formula & space group & system & method & remark & result & experiment \\
\hline
amorphous 42.6Ta2O5·21.3Ga2O3·36.1TiO2 & - & - & r2SCAN+rVV10 & a learned potential made the glass & optical dielectric constant 4.23; static dielectric constant 18.9 & - \\
scheelite WCaO4 & - & at 3 GPa & DFT-r2SCAN & without LO-TO splitting & maximum zone-center phonon frequency (no LO-TO splitting) 933 cm-1 & WCaO4 (I41/a) at ambient pressure: highest zone-centre phonon 910 cm⁻¹ (spontaneous Raman) \\
InSe(0001) [P6_3/mmc]/GaAs(111)B & - & - & r2SCAN+rVV10 & - & W_sep 0.34 J m-2; minimum atom–atom distance between film and substrate 2.53 Å; interface dipole barrier -0.56 eV & - \\
chalcopyrite ZnGeP2 & - & (110) biaxial strain, ε∥ = +1%, ε⊥ = 0 & DFT-r2SCAN & - & softest optical mode frequency at q = 0 (negative if unstable) 102.5 cm-1; one-third of the trace of the high-frequency dielectric tensor 10.69; zero-frequency electronic refractive index (directional average) 3.269 & unstrained ZnGeP2 (chalcopyrite, I-42d): electronic permittivity 10.07, refractive index 3.1 (mid-infrared) \\
LiZr3In4 & I4/mmm & - & r2SCAN+rVV10 & - & atomic volume 21 Å³ per atom & - \\
Ga2Hf5C3 & R-3m & at 8 GPa & DFT-r2SCAN & without LO-TO splitting & maximum zone-center phonon frequency (no LO-TO splitting) 653 cm-1 & - \\
RuO2 & P21/c & 99Ru Mössbauer spectrum & DFT-r2SCAN & - & δ(Ru) relative to metallic Ru -0.26 mm/s; nuclear quadrupole coupling constant of ruthenium 0.81 mm/s; ruthenium electric field gradient (Vzz) 10.5 ×10²¹ V/m²; EFG asymmetry (Ru) 0.86 & - \\
Sc4GaS3 & C2/m & - & DFT-r2SCAN & - & electrical resistivity due to phonon scattering at room temperature in the direction of highest conductivity, calculated with r²SCAN 30.60 μΩ·cm; resistivity ratio of the least conductive to the most conductive direction at the r2SCAN level 1.30; electrical resistivity due to phonon scattering at 77 K, calculated with Ziman's formula and the r2SCAN functional 3.88 μΩ·cm; temperature coefficient of resistivity (TCR) due to electron-phonon scattering at room temperature 0.387 % per K; r2SCAN Drude scattering time τ at room temperature 11.2 fs; unscreened plasma frequency ωp from the r²SCAN functional 3.51 eV & - \\
ordered In0.5Ga0.5S & R3m & (0001)-plane biaxial strain: -2% & PBE0 & - & calculated E_gap 3.1 eV & - \\
PtLaPO & P4/nmm & - & DFT-r2SCAN & - & D(EF) with spin-orbit interaction 0.31 per eV per atom; cohesion energy calculated with SO coupling 5.89 eV per atom & - \\
NiCa3Sr & Pm-3m & - & DFT-r2SCAN & - & volume scaling exponent of the magnetic moment 0.75; bulk modulus B 24.1 GPa & - \\
In5As3Se3 & Pmm2 & - & r2SCAN + spin-orbit coupling & The undoped crystal's own electrons and holes change the coefficient by 10 μV/K or more up to 10¹⁹ per cm³ at 600 K and up to 10¹⁹ at 900 K, and the second set's often at heavier doping and lower temperature too. Those values, of which some even have their sign reversed, hang on the gap, and on giving electrons and holes the same relaxation time. r2SCAN usually makes a gap too narrow. HSE06 gives these bands a gap of 0.85 eV & intrinsic Seebeck coefficient along the a axis at room temperature -426 μV K⁻¹; intrinsic Seebeck coefficient along the a axis at 600 K -200 μV K⁻¹; intrinsic Seebeck coefficient along the a axis at 900 K -132 μV K⁻¹; intrinsic Seebeck coefficient along the b axis at room temperature -711 μV K⁻¹; intrinsic Seebeck coefficient along the b axis at 600 K -374 μV K⁻¹; intrinsic Seebeck coefficient along the b axis at 900 K -273 μV K⁻¹ & - \\
Cr4Al2Se9 & P-3c1 & - & r2SCAN shifted to the HSE06 gap & - & long-wavelength refractive index 3.44; optical permittivity ε_opt 11.8; refractive index n (λ = 589 nm) 3.97; long-wavelength refractive-index anisotropy 0.094; 589 nm birefringence 0.319; optical absorption edge at 1 μm⁻¹ (direct transitions only) 1.31 eV & - \\
FrMgPO4·6H2O & F-43m & - & DFT-r2SCAN & - & number of 1s electrons per hydrogen atom in filled states 0.4; hydrogen 1s band centre (filled states only, valence band top at zero) -6.90 eV; number of 3p electrons per phosphorus atom in filled states 1.1; phosphorus 3p band centre (filled states only, valence band top at zero) -4.26 eV; number of 2p electrons per oxygen atom in filled states 5.1; oxygen 2p band centre (filled states only, valence band top at zero) -3.01 eV & - \\
RhNi6Co5 & Cmmm & - & r2SCAN + spin-orbit coupling & - & orbital magnetic moment of rhodium with spins along the b axis 0.050 Bohr magnetons & - \\
NiU2O6 & P321 & at 300 K & r2SCAN+U & - & wavenumber below which modes carry 50% of the heat in a polycrystal with 100 nm grains 58 cm-1; wavenumber below which modes carry 90% of the heat in a polycrystal with 100 nm grains 144 cm-1 & - \\
ZrS3/In2Se3-oct vdW heterojunction & - & - & r2SCAN+rVV10 & - & binding energy per unit area 14.24 meV/Å^2; interlayer distance d 3.414 Å; interfacial dipole step ΔV -0.079 eV & - \\
CdRbF2Br & P4mm & - & AFQMC & - & cohesive energy (E_coh) 3.239 eV per atom & - \\
Cd8Pt & I4/mmm & - & DFT (LDA) & - & DOS near EF (about ±0.2 eV) 0.360 states/eV per atom & - \\
TiB2 & I41/amd & - & DFT-HSE06 & - & calculated E_gap 0.0 eV & TiB2 (P6/mmm): band gap 0 eV (a metal, no gap) \\
HgCs2Se2 & Pbam & - & MS2 & - & unit cell dimension a 8.328 Å; lattice parameter b 10.445 Å; length of lattice vector c 4.790 Å & a = 8.185, b = 10.33, c = 4.711 Å (100 K, diffraction, on the paper's own axes) \\
AgPdLaSr & Amm2 & - & DFT-r2SCAN & - & optical dielectric constant (real part, 633 nm) -2.6; Im(ε) at 633 nm 13 & - \\
AuRb4Br2Cl & P2/m & - & PET-OMAD-S (machine-learned potential) & - & compression modulus 14 GPa & - \\
MgSrBaP2 & Cmc2_1 & - & HSE06 + spin-orbit coupling & - & conductivity-to-relaxation-time ratio (undoped, a direction, 900 K) 0.00015 ×10¹⁸ per Ω m s; intrinsic σ/τ along b at 900 K 4.6e-05 ×10¹⁸ per Ω m s; relaxation-time-normalized electrical conductivity of the undoped crystal parallel to the c axis at 900 K 5.4e-05 ×10¹⁸ per Ω m s & - \\
HgTeS3 & P2_1/c & - & DFT-r2SCAN & - & calculated E_gap 2.0 eV & - \\
Cs2MnI4 & P21/m & - & r2SCAN+U+rVV10 & - & magnetic moment per atom 0.0 μB/atom & - \\
NaCl-type ThSb & - & - & r2SCAN+rVV10 & - & Drude plasma energy ħΩ_p 4.93 eV; Fermi velocity vF (rms) 6.23 ×10⁵ m/s; ρλ 13.6 ×10⁻¹⁶ Ω m² & - \\
Sr3GeO5 & P-43m & - & DFT-r2SCAN & - & highest infrared-active longitudinal optical mode frequency 779 cm-1 & - \\
RhMnCaAs2 & I-4m2 & - & r2SCAN + spin-orbit coupling & - & As orbital magnetic moment (spin quantization axis along [2 0 −3]) 0.002 Bohr magnetons; local orbital moment on As with [1 0 0.08] as the spin quantisation axis 0.002 Bohr magnetons & - \\
K5O2I & Cmcm & - & r2SCAN+rVV10 & - & atomic volume 30 Å³ per atom & - \\
alpha-Sn2P2O7 & P2_1/c & conduction electrons & r2SCAN + spin-orbit coupling & - & absolute Seebeck coefficient S(T = 900 K) at doping level N = 1e+18 cm⁻³ -691 μV K⁻¹; absolute Seebeck coefficient S(T = 900 K) at doping level N = 1e+19 cm⁻³ -493 μV K⁻¹; absolute Seebeck coefficient S(T = 900 K) at doping level N = 1e+20 cm⁻³ -298 μV K⁻¹; absolute Seebeck coefficient S(T = 900 K) at doping level N = 1e+21 cm⁻³ -121 μV K⁻¹ & - \\
amorphous Ge39Sb28Te33 & - & - & r2SCAN with HSE06's shift & a learned potential made the glass & n(1550 nm) 5.224 & - \\